Computed values

At the DFT (r2SCAN) level, ZnGeC (P-1, No. 2) shows a volume of 16.4 Å³/atom.

According to SevenNet-0 (machine-learned potential), CdLaAu₂Zn₂ (P-3m1, No. 164) (+1.5% [11-20] uniaxial strain) has a volume of 21.2 Å³/atom.

According to DFT (r2SCAN), La4Zn5Ge6 (Cmc21) has a volume of 22.3 Å³/atom.

At the DFT-LDA level, K3TeH (Pm-3m) shows a volume of 27.6 Å³/atom.

At the hybrid DFT (HSE06) level, La4YSi2O12 (Cm) shows a volume of 13.8 Å³/atom.

At the vdW-DF3-opt2 level, rock salt lanthanum monosulphide shows a volume of 24.9 Å³/atom. Experimentally, it has a volume of 25.08 Å³/atom (diffraction).

At the DFT (r2SCAN) level, AgIrO₃ (P-1, No. 2) shows a volume of 13.2 Å³/atom.

According to PET-OMat-S (machine-learned potential), VRh (Pm-3m, No. 221) has a volume of 14.1 Å³/atom. Experimentally, VRh (P4/mmm) has a volume of 13.58 Å³/atom (diffraction).